DFT results

compound	symmetry	case	theory	result	experiment
CaGa4	Fmmm, no. 69	-	DFT-PBEsol	lattice constant a 6.092 Å; lattice constant b 6.075 Å; lattice constant c 10.60 Å; density 5.402 g/cm³; mean distance to the nearest neighbour 2.661 Å; mean distance from Ca to its 16 nearest neighbours 3.344 Å	-
CoPdNi	P3m1, no. 156	-2% biaxial strain in the (11-20) plane	DFT-PBE	lattice constant a 2.605 Å; lattice constant c 6.170 Å; density 10.07 g/cm³; mean distance to the nearest neighbour 2.473 Å; shortest distance from Ni to its first shell of neighbours 2.408 Å; longest distance from Ni to its first shell of neighbours 2.679 Å	-
calcite CaCO3	R-3c, no. 167	-	DFT-r2SCAN	lattice constant a 5.021 Å; lattice constant c 16.96 Å; density 2.693 g/cm³; mean distance to the nearest neighbour 1.506 Å	a = 4.99, c = 17.1 Å (calcite), density 2.71 g/cm³ (trigonal (marble))
Cd	Fm-3m, no. 225	-	DFT-r2SCAN	lattice constant a 4.438 Å; density 8.543 g/cm³; mean distance to the nearest neighbour 3.138 Å; mean distance from Cd to its 12 nearest neighbours 3.138 Å	Cd (hcp, P63/mmc): density 8650 kg/m³, or 8.65 g/cm³ (293 K)
NaCl-type NaI	-	-	DFT-PBEsol	lattice constant a 6.402 Å; density 3.795 g/cm³; mean distance to the nearest neighbour 3.201 Å; mean distance from Na to its 6 nearest neighbours 3.201 Å	a = 6.462 Å (NaCl structure), density 3.67 g/cm³ (undoped)
InP	-	at 2 GPa	DFT-PBEsol	lattice constant a 5.819 Å; density 4.914 g/cm³; mean distance to the nearest neighbour 2.520 Å; shortest distance from P to its first shell of neighbours 2.520 Å; longest distance from P to its first shell of neighbours 2.520 Å; change in volume -2.754 %	InP (F-43m) at ambient pressure: density 4.79 g/cm³ (300 K); InP (sphalerite, F-43m) at ambient pressure: a = 5.869 Å (298 K)
Hf2SnSiO8	I-4m2, no. 119	+1% biaxial strain in the (001) plane	DFT (LDA)	lattice constant a 6.698 Å; lattice constant c 6.283 Å; density 7.444 g/cm³; mean distance to the nearest neighbour 1.834 Å; shortest distance from Hf to its first shell of neighbours 2.052 Å; longest distance from Hf to its first shell of neighbours 2.183 Å	-
tetragonal YC2	-	-1% uniaxial strain along [001]	DFT-PBEsol	lattice constant a 3.628 Å; lattice constant c 6.087 Å; density 4.681 g/cm³; mean distance to the nearest neighbour 1.663 Å; shortest distance from C to its first shell of neighbours 1.297 Å; longest distance from C to its first shell of neighbours 1.297 Å	unstrained YC2 (I4/mmm): a = 3.664, c = 6.169 Å (diffraction); unstrained YC2 (tetragonal, I4/mmm): density 4.53 g/cm³
W2RhAl5	P4/mmm, no. 123	-	DFT-PBEsol	lattice constant a 3.804 Å; lattice constant c 8.152 Å; density 8.524 g/cm³; mean distance to the nearest neighbour 2.690 Å	-
ordered W0.5Mo0.5O3	P4/n, no. 85	+1.2% biaxial strain in the (001) plane	DFT-PBEsol	lattice constant a 5.250 Å; lattice constant c 7.962 Å; density 5.687 g/cm³; mean distance to the nearest neighbour 1.808 Å; shortest distance from O to its first shell of neighbours 1.714 Å; longest distance from O to its first shell of neighbours 1.902 Å	-
PdCd	P4/mmm, no. 123	-	DFT-PBEsol	lattice constant a 3.003 Å; lattice constant c 3.673 Å; density 10.97 g/cm³; mean distance to the nearest neighbour 2.807 Å	a = 3.032, c = 3.623 Å (296 K, powder XRD)
Ga4Al2N5P	P3m1, no. 156	-	DFT-r2SCAN	lattice constant a 3.259 Å; lattice constant c 16.17 Å	-